We ran r2SCAN on rhombohedral W-Cr-Fe compound W2Cr3Fe (space group No. 166) and found that its average volume per atom is 12.8 Å³/atom.
We ran r2SCAN on PbSbSe2I (space group C2/m) (at 4.5 GPa) and found that its average volume per atom is 29.6 Å³/atom.
When rhombohedral Na-Ba-Cd-Sn compound Na2BaCd2Sn2 (space group No. 166) is calculated with r2SCAN, the average volume per atom is 30.1 Å³/atom.
When monoclinic cadmium mercury zinc selenide CdHgZnSe3 (space group No. 8) is calculated with Stillinger-Weber (force field), the average volume per atom is 26.0 Å³/atom.
When cubic MgTe (magnesium telluride) (space group No. 216) is calculated with SG4, the average volume per atom is 33.2 Å³/atom. Experiment gives MgTe (P63mc) a volume of 33.00 Å³/atom (diffraction).
When tetragonal Pd-Au-Bi compound Pd5Au4Bi (space group No. 123) is calculated with r2SCAN, the average volume per atom is 17.1 Å³/atom.
We ran SevenNet-l3i5 (machine-learned potential) on rhombohedral lithium yttrium titanium oxide LiYTi2O6 (space group No. 146) and found that its average volume per atom is 11.3 Å³/atom.
We ran r2SCAN+U on rhombohedral Ra4Mn3CmO12 (space group No. 166) and found that its average volume per atom is 14.6 Å³/atom.
We ran r2SCAN on K6AlAs2 (space group Ibam) and found that its average volume per atom is 48.7 Å³/atom.
When orthorhombic Rb(H2SeO3)(HSeO3) (space group No. 19) is calculated with r2SCAN+D3, the average volume per atom is 13.4 Å³/atom. As measured, it has a volume of 13.84 Å³/atom (diffraction).
When tetragonal cerium lutetium potassium fluoride CeLuK2F8 (space group No. 123) is calculated with PBEsol, the average volume per atom is 15.5 Å³/atom.
We ran PBEsol on cubic Ag3AsO4 (silver orthoarsenate) (space group No. 218) (under biaxial strain of +2% in the (001) plane) and found that its average volume per atom is 14.3 Å³/atom. In the lab, unstrained Ag3AsO4 (P-43n) shows a volume of 14.31 Å³/atom (diffraction).